Calculated properties

We ran r2SCAN on intermetallic TaMnNi4 (F-43m) and found that its net magnetic moment μ is 0.76 μB/atom. When lithium copper plutonium sulfide (Li2Cu2PuS4) (C2/m) is calculated with r2SCAN, the net magnetic moment μ is 0.44 μB/atom. When CsGe4Te4Ti4 (Cmmm) is calculated with r2SCAN, the net magnetic moment μ is 0.00 μB/atom. We ran r2SCAN on MoO7SnTe (P1) and found that its net magnetic moment μ is 0.00 μB/atom. We ran r²SCAN+rVV10 on strontium copper fluoride (SrCu2F6) (P-31m) and found that its net magnetic moment μ is 0.22 μB/atom. When ZnScMo3O8 (Cc) is calculated with r²SCAN+U, the net magnetic moment μ is 0.00 μB/atom. We ran r2SCAN on lanthanum yttrium germanide (La2YGe2) (C2/m) and found that its net magnetic moment μ is 0.00 μB/atom. We ran r2SCAN on L21 Cu2InMn and found that its net magnetic moment μ is 1.00 μB/atom. As measured, Cu2InMn (Fm-3m) has a saturation moment per atom of 1 μB (moment per Mn).